DFT results

M'-yttrium tantalate (YTaO4) (space group P2/c); DFT (PBEsol); mean linear thermal expansion coefficient at 300 K 7.640 10⁻⁶/K; mean Grüneisen parameter at 300 K 1.329; heat capacity at constant pressure at 300 K 114.96 J/(mol K); entropy at 298.15 K 114.12 J/(mol K); vs experiment: standard entropy = 115.6 J/(mol K) (M' monoclinic, powder, 298 K, cryogenic heat capacity measurements); YTaO4 (C2/c): linear thermal expansion coefficient = 10 10⁻⁶/K (polycrystal, 298 to 1673 K, push-rod dilatometry)
orthorhombic ScPtGe (space group Pnma); PBEsol, quasi-harmonic to first order, at constant pressure; heat capacity at constant pressure at 300 K by PBEsol 72.6 J/(mol K)
Hf6RuSn2 (space group P-62m), element: Sn; a learned potential, harmonic, on a structure that the potential relaxed and DFT didn't; ratio of the lowest phonon gap's upper edge to its lower (1 if there is no gap) by a learned potential 1; zero-point energy by a learned potential 21.9 meV per atom; vibrational entropy at 298 K by a learned potential 371.7 J/(mol K); mean frequency of Sn's vibrations by a learned potential 139 cm⁻¹; root-mean-square displacement of Sn along one axis at 298 K by a learned potential 0.078 Å
cubic ordered Hf0.75Zr0.25C (space group Pm-3m); DFT (PBEsol); mean linear thermal expansion coefficient at 300 K 5.372 10⁻⁶/K; mean Grüneisen parameter at 300 K 1.597; heat capacity at constant pressure at 300 K 37.88 J/(mol K); entropy at 298.15 K 37.30 J/(mol K)
cubic YRu (space group Pm-3m); a learned potential, harmonic, on a structure that the potential relaxed and DFT didn't; ratio of the lowest phonon gap's upper edge to its lower (1 if there is no gap) by a learned potential 1; zero-point energy by a learned potential 25.9 meV per atom; vibrational entropy at 298 K by a learned potential 73.0 J/(mol K)
Ag2CdSe2 (space group P-3m1); PBEsol, harmonic; ratio of the lowest phonon gap's upper edge to its lower (1 if there is no gap) by PBEsol 1; zero-point energy by PBEsol 17.3 meV per atom; vibrational entropy at 298 K by PBEsol 242.5 J/(mol K); harmonic heat capacity at 298 K by PBEsol 122.5 J/(mol K)
CaYIr4 (space group F-43m), temperature: 300; PET-OMAD, anharmonic (SCPH), at 300 K (on a structure that the potential relaxed and DFT didn't); volume at 300 K by SCPH in a learned potential 17.61 Å³ per atom; vibrational entropy at 300 K by SCPH in a learned potential 230.4 J/(mol K)
rock salt scandium antimonide (ScSb), at 3 GPa; PET-OMAD-S (machine-learned potential); mean linear thermal expansion coefficient at 300 K 8.272 10⁻⁶/K; mean Grüneisen parameter at 300 K 1.237; heat capacity at constant pressure at 300 K 47.56 J/(mol K); entropy at 298.15 K 68.72 J/(mol K)